{"formula": "Au", "case": "biaxial ε∥ = +1.5%, (110) plane", "xc": "MACE-MPA-0 (machine-learned potential)", "volume [Å³ per atom]": 18.3, "experimental value": "unstrained Au (Fm-3m): volume 16.96 Å³/atom (diffraction)"}
{"formula": "Nb2CSi", "sg": "P-6m2", "xc": "DFT (PBE)", "volume [Å³ per atom]": 14.1}
{"formula": "orthorhombic PtSnSe", "sg": "Pca21", "xc": "DFT (PBE)", "volume [Å³ per atom]": 21.5}
{"formula": "monoclinic NaNi2O4", "sg": "P21/m", "xc": "DFT (r2SCAN)", "volume [Å³ per atom]": 10.9}
{"formula": "rhombohedral PbBi2Po2S2", "sg": "R-3m", "xc": "optB86b-vdW", "volume [Å³ per atom]": 30.9}
{"formula": "rhombohedral Al4C3", "case": "at p = 12 GPa", "xc": "AM05", "volume [Å³ per atom]": 10.8, "experimental value": "Al4C3 (R-3m) at ambient pressure: volume 11.42 Å³/atom (diffraction)"}
{"formula": "alpha-GaAsO4", "sg": "P3121", "xc": "hybrid DFT (HSE06)", "volume [Å³ per atom]": 14.3, "experimental value": "volume 13.63 Å³/atom (293 K, diffraction)"}
{"formula": "rock-salt NaF", "sg": "Fm-3m", "case": "uniaxial strain ∥ [111]: +2%", "xc": "r2SCAN+D3(BJ)", "volume [Å³ per atom]": 12.1, "experimental value": "unstrained NaF (Fm-3m): volume 12.44 Å³/atom (303 K, diffraction)"}